Simulation summary

SrZrAs$_2$ [No. 166], (0001) surface plane, a half layer of Sr termination above As; r2SCAN+rVV10; surface relaxation Δz of the outer Sr atoms (relative to the slab center, outward positive) -0.33 Å
CdZnGe$_2$P$_4$ [No. 82], holes; HSE06 with spin–orbit coupling; Seebeck coefficient S at T = 300 K and doping concentration 1e+18 cm⁻³ 495 uV/K; Seebeck coefficient S at T = 300 K and doping concentration 1e+19 cm⁻³ 306 uV/K; Seebeck coefficient S at T = 300 K and doping concentration 1e+20 cm⁻³ 148 uV/K; Seebeck coefficient S at T = 300 K and doping concentration 1e+21 cm⁻³ 48 uV/K
FeAl [Pm-3m]; r2SCAN; calculated band gap E$_g$ 0.00 eV; vs observed: band gap 0 eV (metallic, no gap)
RhPdBi$_2$ [No. 164]; r2SCAN; 6p-projected electron count per Bi site in the occupied bands 3.1; occupied Bi 6p band center relative to the Fermi level -3.44 eV
VFe8 [I4/mmm]; r2SCAN; resistivity–mean free path product along the worst axis 12.2 ×10⁻¹⁶ Ω m²; transport spin polarization P$_t$ 22 %
Ca2AuP [P21/m]; r2SCAN shifted to the HSE06 gap; calculated absorption onset energy minus bandgap 0.50 eV; direct absorption edge (α = 10 μm⁻¹) 1.82 eV; coefficient of direct absorption for 589 nm light 28 per μm; ideal solar cell efficiency η (thickness L = 0.5 μm, direct absorption) 18.1 %
cubic ZnS (110)/rhombohedral NaInS$_2$ (10-14); r2SCAN+rVV10 with HSE06 band edges; E$_v$(ZnS) - E$_v$(NaInS$_2$) 0.738 eV; E$_c$(ZnS) - E$_c$(NaInS$_2$) 1.34 eV
Ca$_2$Rh$_5$Ga$_2$Ge [No. 127]; r2SCAN; DOS(E$_F$) 0.24 per eV per atom
Zr$_6$PtPd [No. 139], (100) surface plane, slab thickness = 7.0 Å; HSE12s; calculated band gap E$_g$ 0.00 eV
Ag7MnF12 [P-1]; r2SCAN+U; manganese site moment 2.59 Bohr magnetons
Ag2Sc2HfS6 [P-31m]; r2SCAN; electric field gradient V$_{zz}$ at Hf -1.59 ×10²¹ V/m²; Hf-site field-gradient asymmetry parameter 0.01; absolute value of the nuclear quadrupole coupling constant of hafnium 129 MHz; highest NQR transition frequency for Hf 27.7 MHz; electric field gradient V$_{zz}$ at S -3.19 ×10²¹ V/m²; S-site field-gradient asymmetry parameter 0.40
Nb2Co2GaSb [I-42d], holes; HSE06 with spin–orbit coupling; Seebeck coefficient S at T = 300 K and doping concentration 1e+18 cm⁻³ 496 uV/K; Seebeck coefficient S at T = 300 K and doping concentration 1e+19 cm⁻³ 303 uV/K; Seebeck coefficient S at T = 300 K and doping concentration 1e+20 cm⁻³ 136 uV/K; Seebeck coefficient S at T = 300 K and doping concentration 1e+21 cm⁻³ 63 uV/K
MgGe$_2$O$_5$ [No. 2], Cl incorporated on the O sublattice (ClO), Wyck. 2i, x/a = 0.31, y/b = 0.36, z/c = 0.62; HSE06 (remark: further charges may be stable); transition level (1+/1−) above E$_v$ 4.54 eV; transition level (1+/1−) below E$_c$ 0.12 eV
Sc4PtCu2Zn [R-3m]; r2SCAN; DOS(E$_F$) 0.53 per eV per atom
La$_2$Pt$_4$CuSi$_3$ [No. 21], In incorporated on the Si sublattice (InSi) (5-fold site), 1 out of 9; r2SCAN; D(E) averaged from about 0.4 eV below to about 0.4 eV above E$_F$ 0.463 states/eV per atom
Ba$_2$PdHfO$_6$ [No. 225]; r2SCAN shifted to the HSE06 gap; direct absorption edge (α = 10 μm⁻¹) 3.39 eV; coefficient of direct absorption for 589 nm light 0.00 per μm; ideal solar cell efficiency η (thickness L = 0.5 μm, direct absorption) 4.8 %
Rb$_2$Pb(SeO$_4$)$_2$ [No. 166], (01-12) surface plane, O termination above Rb; r2SCAN; surface relaxation Δz of the outer O atoms (relative to the slab center, outward positive) -0.03 Å
Ni$_2$HfGe [No. 194]; r2SCAN; spectral reflectance R(λ) at 450 nm 41 %; spectral reflectance R(λ) at 550 nm 45 %; spectral reflectance R(λ) at 633 nm 43 %; spectral reflectance R(λ) at 650 nm 41 %
Ba$_2$ScZrSn$_2$ [No. 115]; r2SCAN+rVV10; cell volume per atom 33.5 A^3/atom
LaInO$_3$ [No. 74], holes; r2SCAN with spin–orbit coupling; Seebeck coefficient S at T = 300 K and doping concentration 1e+18 cm⁻³ 611 uV/K; Seebeck coefficient S at T = 300 K and doping concentration 1e+19 cm⁻³ 414 uV/K; Seebeck coefficient S at T = 300 K and doping concentration 1e+20 cm⁻³ 222 uV/K; Seebeck coefficient S at T = 300 K and doping concentration 1e+21 cm⁻³ 91 uV/K
CuSeO3 [P21/c]; r2SCAN+U; largest spin magnetic moment in an atom-centered sphere 0.73 Bohr magnetons; energy difference E$_{non}$-AM − E$_{AM}$ between the most stable non-altermagnetic and altermagnetic orders -1.4 meV per magnetic atom; vs observed: ordered moment 0.46 μB (monoclinic, for Cu, 1.5 K, neutron diffraction)
Hf$_2$Ni$_3$PdAl$_2$ [No. 115]; r2SCAN; resistivity–mean free path product along the worst axis 10.7 ×10⁻¹⁶ Ω m²
La$_2$Ag$_2$GeSi [No. 156]; r2SCAN; DOS(E$_F$) 0.11 per eV per atom
Hg2NbF6 [P-31m]; r2SCAN+rVV10; spectral reflectance R(λ) at 450 nm 18 %; spectral reflectance R(λ) at 550 nm 8 %; spectral reflectance R(λ) at 633 nm 4 %; spectral reflectance R(λ) at 650 nm 4 %
Ce$_3$Al [No. 221]; r2SCAN; DOS(E$_F$) 1.62 per eV per atom
Al (111) on AlF$_3$ (11−20); r2SCAN+rVV10 (remark: this method failed a lab check: a work of adhesion's change between two substrates); work of separation (WoS) 0.20 J/m2; min(W$_{sep}$, 2γ_metal) 0.20 J/m2; angle of contact 144 °
ScTe [No. 194], biaxially strained by +1.6% in the (0001) plane; PBEsol; min. optical phonon freq. at Γ (imag. as negative) 76.46 1/cm
Bi$_4$Ti$_3$O$_{12}$ [No. 41], O vacancy defect (VO), Wyckoff site 8b, x = 0.06, y = 0.18, z = 0.44, growth conditions minimizing the defect formation energy; r2SCAN with HSE06 band edges (remark: further charges may be stable; By its imaginary polar vibration the perfect crystal would distort at 0 K, and these numbers are for the undistorted form); E$_{form}$ (E$_F$ at midgap) 0.60 eV
Rb$_2$GdThO$_3$N [No. 6]; r2SCAN+U, at the ground state's structure; predicted Ce³⁺ 5d level position below the host CBM 0.12 eV
Rb6InP3S14 [C2/c]; r2SCAN+rVV10 with HSE06 band edges; n-type doping limit below the CBM 1.11 eV
Sc6AsS3 [P21/m]; r2SCAN; net magnetization 0.00 μB per atom
Rb$_5$CoO$_2$Se [No. 123]; r2SCAN+rVV10; effective mass of electrons 1.00 m_e